First-principles data

Crystal & Symmetry & System & measured & Method & Remark & Highest zone-center phonon frequency [cm-1] \\
\hline
Mg2Hf3Cu & P4/mmm & - & - & MACE-MPA-0 (machine-learned potential) & without LO-TO splitting & 227 \\
LiZnGe & F-43m & - & - & hybrid DFT (HSE06) & without LO-TO splitting & 436 \\
Cl3F & Cmc21 & - & - & PBEsol+D3 & without LO-TO splitting & 516 \\
NbMoCN & P3m1, trigonal & - & - & PET-OMat-S (machine-learned potential) & without LO-TO splitting & 674 \\
CaBePH & P3m1, trigonal & - & - & DFT (r2SCAN) & without LO-TO splitting & 1454 \\
Rb$_2$PdTe$_2$ & Immm, orthorhombic & - & - & r2SCAN+rVV10 & without LO-TO splitting & 196 \\
alpha-N & Pa$\bar{3}$, cubic & external pressure of 4.5 GPa & N2 (Pa-3) at ambient pressure: highest zone-centre phonon 2328 cm⁻¹ (Raman) & r2SCAN+D3(BJ) & without LO-TO splitting & 2434 \\
MoPtAl$_2$ & P4/mmm, tetragonal & (001) biaxial strain, ε = -1% & - & hybrid DFT (HSE06) & without LO-TO splitting & 354 \\
skutterudite Co$_2$Ge$_3$S$_3$ & - & - & - & DFT (r2SCAN) & without LO-TO splitting & 384 \\
MgPd3Ni2 & P-3m1 & - & - & EAM (force field) & without LO-TO splitting & 375 \\
Ag3SO4F & P-43m & - & - & r2SCAN+D4 & without LO-TO splitting & 1059 \\
HgAlSCl & P3m1, trigonal & - & - & PET-MAD-S 1.6+D3(BJ) (machine-learned potential) & without LO-TO splitting & 600 \\
GaCl$_3$ & R$\bar{3}$, rhombohedral & external pressure of 3 GPa & - & r2SCAN+D3(BJ) & without LO-TO splitting & 330 \\
PdCuSn$_2$ & Fm$\bar{3}$m, cubic & - & - & vdW-DF2 & without LO-TO splitting & 78 \\
V$_5$Pd & P4/mmm, tetragonal & - & - & hybrid DFT (HSE06) & without LO-TO splitting & 316 \\
MnCo$_2$Al$_4$ & R$\bar{3}$m, rhombohedral & - & - & PET-OMat-S (machine-learned potential) & without LO-TO splitting & 376 \\
Si$_3$As$_4$ & P$\bar{4}$3m, cubic & uniaxial strain ∥ [111]: -1.5% & - & PET-MAD-S 1.6 (machine-learned potential) & without LO-TO splitting & 439 \\
Co$_2$NiAl$_3$ & C2/m, monoclinic & (001) biaxial strain, ε = -4.5% & - & DFT (r2SCAN) & without LO-TO splitting & 466 \\
CdTa3B8 & P6/mmm & - & - & hybrid DFT (HSE06) & without LO-TO splitting & 851 \\
MgYScNi2 & I-4m2 & on the lattice of MgYScPt2 & - & hybrid DFT (HSE06) & without LO-TO splitting & 320 \\
CaPd$_2$GeSi & P4/nmm, tetragonal & - & - & MACE-MPA-0 (machine-learned potential) & without LO-TO splitting & 303 \\
AuCN & P6mm, hexagonal & - & highest zone-centre phonon 2236 cm⁻¹ (powder, infrared spectroscopy) & r2SCAN+rVV10 & without LO-TO splitting & 2273 \\
AlVO4 & Cmcm & - & - & DFT (r2SCAN) & without LO-TO splitting & 990 \\
L12 FePd$_3$ & Pm$\bar{3}$m, cubic & - & - & MACE-MPA-0 (machine-learned potential) & without LO-TO splitting & 207 \\